DFT results

- MnAgF₅ (C2/c): DFT (r2SCAN) calculated density 4.41 g/cm3, energy above the convex hull of competing phases -6 meV per atom, cohesive energy 3.76 eV per atom, total density of states (TDOS) at E_F 0.22 per eV per atom
- non-crystalline Al₂O₃, point defect C_O: hybrid DFT (HSE06) (remark: this method missed its lab check; a learned potential made the glass; often inside a band) σ of the vertical level E − E_V over sites, q = +1 → 0 0.28 eV, σ of the vertical level E − E_V over sites, q = 0 → +1 0.55 eV, σ of the vertical level E − E_V over sites, q = -1 → -2 0.28 eV
- RuCa₂SbO₇ (Imma): hybrid DFT (HSE06) calculated lowest direct bandgap 2.40 eV, calculated density 5.08 g/cm3, energy above the convex hull of competing phases 17 meV per atom
- Ga₂SeS (R3m), -0.5% uniaxial strain along [1-100]: HSE06+D3(BJ) minimum optical phonon frequency ω_min at the Γ point (imaginary modes negative) 24.47 cm-1
- UNCl (P4/nmm), +2% uniaxial strain along [001]: optB86b-vdW+U+SOC net spin moment 0.5 μ_B/atom
- Eu₂I₃Br (P3m1): r2SCAN+rVV10 magnetic polarization J 0.66 T
- titanium orthosilicate (TiSiO₄) (Cmmm): DFT (r2SCAN) effective mass of electrons 0.92 m_e
- Na₅KH₄F₂ (Cmmm): DFT (r2SCAN) mean bond length at the Na site for 6-fold coordination 2.442 Å
- In₄MgSc₃ (I4/mmm): DFT (r2SCAN) rigidity modulus 43.5 GPa, elastic modulus (E) 107 GPa, Poisson coefficient 0.23, calculated density 5.80 g/cm3, bulk modulus B 67.4 GPa, universal anisotropy 0.12
- non-crystalline Si–Sr–Y–O–N (24.2 at.% Si, 11.7 at.% Sr, 5.8 at.% Y, 37.3 at.% O and 21 at.% N): DFT (r2SCAN) (remark: a learned potential made the glass) formation energy -2.464 eV per atom
- cubic antiperovskite Ca3GeO (Pm-3m), Se substituting for O, 1 in 8: hybrid DFT (HSE06) calculated largest energy gap near the Fermi level 0.626 eV, calculated gap between the highest occupied and lowest unoccupied levels 0.626 eV; vs expt.: undoped Ca3GeO (Imma): band gap = 0.8 eV (powder, diffuse reflectance)
- Bi₂YCs₃S₆ (C2/m): r2SCAN+rVV10 shifted to the HSE06 gap n(589 nm, E ⊥ ab) 2.58, n (E ∥ b, λ = 589 nm) 2.82, index of refraction for a-polarized light (589 nm) 2.82
- MnMgSi (P4/nmm), (100) facet, 9.5 Å film: DFT (r2SCAN) DOS near E_F (about ±0.2 eV) 0.479 states/eV per atom, spin polarisation in the vicinity of the Fermi level -10.09 %, maximum local spin moment 3.694 μB
- BaSiN₂ (Cmce), point defect Si_N, site 8f at 0 0.1 0.42: hybrid DFT (HSE06) (remark: further charges may be stable) (3+/0) transition level above the valence band 1.00 eV, (3+/0) transition level below the conduction band 3.12 eV, (0/1-) acceptor level above the valence band 1.99 eV, (0/1-) acceptor level below the conduction band 2.13 eV
- rhombohedral lanthanum cobalt manganite: PBEsol+U high-frequency dielectric constant ε_∞ 8.69, ε_ion 21.3, refractive index (RI) 2.95, n_max − n_min 0.056, below-bandgap Fresnel reflectance 0.243, electronic polarizability 19.9 Å³ per formula unit; vs expt.: La2CoMnO6 (monoclinic double perovskite, P21/c): electronic permittivity = 3.84 (ceramic, 300 K, infrared reflectivity)
- W4Mo5 (I4/mmm), (110) surface, 20.0 Å film: DFT (r2SCAN) electron work function 4.6 eV